Calculated properties

| compound | symmetry | system | method | remark | maximum zone-center phonon frequency (no LO-TO splitting) [cm-1] | measured |
|---|---|---|---|---|---|---|
| C2SrTi2 | I4/mmm, no. 139 | in the SrMn2C2 lattice | r2SCAN meta-GGA | without LO-TO splitting | 667 | - |
| AsLaO2Ti | Cmcm, no. 63 | - | r2SCAN meta-GGA | without LO-TO splitting | 632 | - |
| Hf3O8Ti | C2/m, no. 12 | -2.4% biaxial strain parallel to (001), zero out-of-plane strain | r2SCAN meta-GGA | without LO-TO splitting | 856 | - |
| CoRhTa | P6_3/mmc, no. 194 | under biaxial strain of +3% in the (0001) plane | r2SCAN meta-GGA | without LO-TO splitting | 280 | - |
| Be3HgTe4 | P-43m, no. 215 | under biaxial strain of -3% in the (110) plane | DFT (PBEsol) | without LO-TO splitting | 509 | - |
| 2H graphite (C) | - | under uniaxial strain of +2% in the [1-100] direction, other dimensions fixed | rVV10 | doubtful; without LO-TO splitting | 1530 | unstrained C (P63/mmc): highest zone-centre phonon = 1338 cm⁻¹ (polycrystal, UV Raman) |
| CoNiP | P4/nmm, no. 129 | - | HSE06 hybrid DFT | without LO-TO splitting | 507 | - |
| SnZr3 | I4/mmm, no. 139 | - | DFT (PBEsol) | without LO-TO splitting | 200 | - |
| dittmarite-type KNiPO4·H2O | - | - | r2SCAN+U | without LO-TO splitting | 3545 | - |
| PbSSeSn | R3m, no. 160 | under uniaxial strain of +1.6% in the [1-100] direction | DFT (PBEsol) | doubtful: the cells may differ in a second way, such as a distortion that only some of them made, so their differences needn't come from the stated change; without LO-TO splitting | 223 | - |
| GeV | P2_13, no. 198 | - | DFT (PBEsol) | without LO-TO splitting | 338 | - |
| AlAsGeSe | P3m1 | on the lattice of AlAsSiSe | r2SCAN+D3(BJ) | without LO-TO splitting | 430 | - |
| BaGa5Ir2 | Immm, no. 71 | - | SevenNet-0 (machine-learned potential) | without LO-TO splitting | 252 | - |
| CoF5Fe | Immm, no. 71 | - | r2SCAN+U | without LO-TO splitting | 662 | - |
| CdZnSe2 | P3m1 | -3.6% biaxial strain in the (0001) plane, other dimensions held | PET-OMat-S+D3(BJ) (machine-learned potential) | without LO-TO splitting | 235 | - |
| CrRh9Ta2 | P-3m1, no. 164 | - | r2SCAN meta-GGA | without LO-TO splitting | 254 | - |
| NbIrCo2 | P4/mmm | - | DFT (PBEsol) | without LO-TO splitting | 241 | - |
| CrF3 | R-3c, no. 167 | - | PBEsol+U | without LO-TO splitting | 637 | - |
| AlInSbBi | Pmm2 | -0.8% biaxial strain in the (010) plane | DFT (PBEsol) | without LO-TO splitting | 293 | - |
| Li8Mg | I4/mmm, no. 139 | - | PET-OMAD-S (machine-learned potential) | doubtful: it relaxed to a cell whose proportions differ from the given one's by over 8%; without LO-TO splitting | 309 | - |
| Ba3MoO8Ti | R3m, no. 160 | - | r2SCAN meta-GGA | has imaginary modes; without LO-TO splitting | 930 | - |
| Mo3S3Se2Te | P3m1 | +1.6% uniaxial strain along [1-100], other dimensions held | GFN1-xTB (tight binding) | doubtful: it relaxed to a cell whose proportions differ from the given one's by over 8%; without LO-TO splitting | 377 | - |
| KPRb2 | Fm-3m, no. 225 | - | optPBE-vdW | without LO-TO splitting | 125 | - |
| Sn2TiSe6 | C2/m | - | rVV10 | without LO-TO splitting | 243 | - |